* SiO2 (P6322), +1.12% shear strain between [11-20] and [1-100]: r²SCAN+D4 lowest optical phonon at the zone centre (negative if imaginary) -27.13 cm⁻¹, long-wavelength refractive index (mean over directions) 1.450; vs observed: unstrained SiO2 (amorphous): refractive index 1.458 (fibre core)
* xenotime-type holmium arsenate, substitutional Mo impurity at the As site, optimal growth conditions for forming the defect: r²SCAN with HSE06 band edges formation energy with Fermi level at valence band top (charge +1) -3.39 eV, formation energy with Fermi level at valence band top (charge 0) 0.88 eV, formation energy with Fermi level at valence band top (charge -1) 5.66 eV, formation energy with Fermi level at valence band top (charge -2) 10.95 eV, formation energy with Fermi level at valence band top (charge -3) 16.76 eV
* yttrium aluminium monoclinic (YAM): r2SCAN bulk modulus 143 GPa
* Ni3Ti-type HfPd3: vdW-DF3-opt2 lattice constant a 5.617 Å, lattice constant c 9.217 Å; vs observed: a = 5.595, c = 9.192 Å (diffraction)
* monoclinic As1 Au1 O4 (Cc): r²SCAN+rVV10 electrons per atom (filled shells, O 2p) 4.9, band centre from the valence band top (filled shells, O 2p) -2.89 eV
* tetragonal Ir4 La2 Ni1 P3 (P-4m2): r2SCAN quadrupole coupling size (Ni) 4.75 MHz, highest NQR line (Ni) 2.38 MHz
* orthorhombic Mn1 Sn6 (Cmcm), pressurized to 2 GPa: r2SCAN net magnetic moment 0.51 μB/atom
* trigonal C1 Ca1 La2 (P-3m1), (10-11) face, terminated by half a plane of Ca, with La beneath: r2SCAN work function 2.52 eV
* amorphous SiO2 covered by Tl: r²SCAN with HSE06 band edges (remark: a learned potential made the glass; doubtful) hole barrier 5.64 eV
* hexagonal ZrB2(11-20) on orthorhombic YAlO3(001): r²SCAN+rVV10 (remark: this method failed a lab check: work of separation) work of separation 3.24 J/m²
* rocksalt dysprosium monosulfide: r2SCAN plasma frequency 7.16 eV, rms Fermi velocity 9.80 ×10⁵ m/s, resistivity times mean free path 9.87 ×10⁻¹⁶ Ω m²
* triclinic Al1 Ba2 Se5 Y1 (P-1), substitutional Zr impurity at the Y site, optimal growth conditions for forming the defect: r²SCAN+rVV10 with HSE06 band edges (remark: further charges may be stable) formation energy with Fermi level in mid gap -0.30 eV
* trigonal As2 Ba1 Ce1 Pt2 (P-3m1): HSE06 sizes of the largest moments within atomic spheres (Ce) 0.99 μB
* orthorhombic Al1 Cu1 S4 Zr1 (Imma): r2SCAN mean phonon frequency (Cu) 120 cm-1, mean phonon frequency (Al) 245 cm-1, mean phonon frequency (Zr) 144 cm-1, mean phonon frequency (S) 260 cm-1
* orthorhombic C4H4CuN4O6 (Pmna): r²SCAN+rVV10 net magnetic moment 0.00 μB/atom
* orthorhombic Ag4 Ga1 Zn2 (Cmmm): OFR2 (remark: doubtful: it includes the strain energy of another functional's geometry) formation energy 0.03 eV/atom
* orthorhombic Ca2 Co1 O3 (Immm), same cell size and shape as Ca2MnO3: PBEsol+DMFT largest lasting moment of a d shell in the paramagnet 2.908 μB, largest instantaneous moment of a d shell 2.925 μB
* monoclinic As6 Co1 Rh1 (C2/m): r2SCAN elastic constant (C11) 240 GPa, elastic constant (C12) 54.8 GPa, elastic constant (C13) 74.3 GPa, elastic constant (C22) 253 GPa, elastic constant (C23) 63.9 GPa, elastic constant (C33) 245 GPa
* Ba2CuZn3Ge4 (P-4m2): r2SCAN mean interband ε2 from 800 to 2500 nm 27
* Er3NiGaS7 (P63): r²SCAN and HSE06 largest shear thickness coupling k2 2.2 %, largest clamped film e31f 0.44 C/m², largest harvesting figure 1.5 GPa
* tetragonal Ir1 Rh6 V1 (P4/mmm): r2SCAN states at the Fermi level per eV per atom of its element (V 3d) 1.01, states at the Fermi level per eV per atom of its element (Rh 4d) 0.86, states at the Fermi level per eV per atom of its element (Ir 5d) 1.53
* triclinic C10H14B2Cl4N2O4Pt (P-1): r²SCAN+rVV10 electrons per atom (filled shells, Cl 3p) 5.5, band centre from the valence band top (filled shells, Cl 3p) -2.51 eV
* rhombohedral Au4 Ge1 P10 (R3m): r2SCAN bulk modulus 92 GPa
* wurtzite beryllium oxide (P63mc), substitutional Se impurity at the Be site, sublattice concentration 1/36: DD-r²SCANH calculated gap between filled and empty levels 5.028 eV
* cubic Cu1 Mg1 Pd1 Rh1 (F-43m): r2SCAN bulk modulus 150 GPa
* monoclinic Bi3 Se6 Te1 (P21/m): r²SCAN+rVV10, from the Fermi surface mean plasma frequency 1.80 eV
* amorphous Hf2Si2O5N2, Zn on Si's site, mean over sites: HSE06 (remark: this method missed its lab check in oxides; a learned potential made the glass) vertical level above valence band (charge -1 to -2) 2.76 eV, vertical level below conduction band (charge -1 to -2) 1.58 eV
* monoclinic In1 O6 P1 Zn2 (C2/c): r2SCAN electrons per atom (filled shells, P 3p) 1.0, band centre from the valence band top (filled shells, P 3p) -5.61 eV, electrons per atom (filled shells, O 2p) 5.1, band centre from the valence band top (filled shells, O 2p) -2.94 eV
* tetragonal LaSF (lanthanum fluorosulfide) (P4/nmm): r2SCAN electron Frohlich coupling 1.74, electron polaron binding 75 meV, electron polaron mass 0.68 m_e, hole Frohlich coupling 3.08, hole polaron binding 135 meV, mean longitudinal polar phonon 42 meV
* tetragonal Ba2 Ca1 Sr1 (P4mm), neutral native Ba interstitial, 32-atom supercell: LDA density of states within about 0.4 eV of the Fermi level 1.208 states/eV per atom
* hexagonal Al2 B3 C3 (P63/mcm): a learned potential, on a structure that the potential relaxed and DFT didn't volume by a learned potential, on a structure that it relaxed and DFT didn't 8.77 Å³ per atom, formation energy by a learned potential, on a structure that it relaxed and DFT didn't 0.159 eV per atom, energy above rivals by a learned potential, on a structure that it relaxed and DFT didn't 356 meV per atom
* hexagonal Cr1 Mo1 N4 V2 (P-6m2): HSE06 bulk modulus 379 GPa